Calculated properties

ordered Sc₀.₅In₀.₅N in R3m, #160 ((0001) biaxial strain, ε = +1.6%) was studied in DFT-LDA, where its atomic volume equals 14.8 Å^3/atom.
Within r2SCAN+rVV10, K2Sb3 in Fmmm is found to have an atomic volume of 37.6 Å^3/atom.
Within HSE06 hybrid DFT, magnesium germanium phosphide in I4̄2d, #122 is found to have an atomic volume of 22.0 Å^3/atom.
3C-gallium phosphide was studied in GGA-PBEsol, where its atomic volume equals 20.1 Å^3/atom. Measurements on it find a volume of 20.24 Å³/atom (diffraction).
cubic Laves phase SrRh₂ was studied in r2SCAN meta-GGA, where its atomic volume equals 19.0 Å^3/atom.
YAl₂C₂ in P3̄m1, #164 was studied in r2SCAN meta-GGA, where its atomic volume equals 12.8 Å^3/atom.
AgAl in I4₁/amd, #141 was studied in RPBE, where its atomic volume equals 17.6 Å^3/atom. Experiment gives AgAl (R-3m) a volume of 17.18 Å³/atom (diffraction).
potassium tetrafluoromanganate(III) in P1̄, #2 was studied in r2SCAN+rVV10, where its atomic volume equals 13.3 Å^3/atom. In the lab, KMnF4 (P21/c) shows a volume of 14.15 Å³/atom (293 K, diffraction).
Within HSE06+D3, AgPb₂Br₅ in C2/c, #15 is found to have an atomic volume of 28.3 Å^3/atom. In the lab, AgPb2Br5 (C2/c) shows a volume of 29.22 Å³/atom (diffraction).
Within MACE-MPA-0 (machine-learned potential), Nb₂VCN₂ in P6̄m2, #187 is found to have an atomic volume of 10.4 Å^3/atom.
PrOsIrB₂ in Fdd2, #43 was studied in r2SCAN meta-GGA, where its atomic volume equals 15.2 Å^3/atom.
Within PW91, ordered Mg₀.₇₅Zn₀.₂₅O in P4/mmm, #123 ((001) biaxial strain, ε = -2.4%) is found to have an atomic volume of 9.6 Å^3/atom.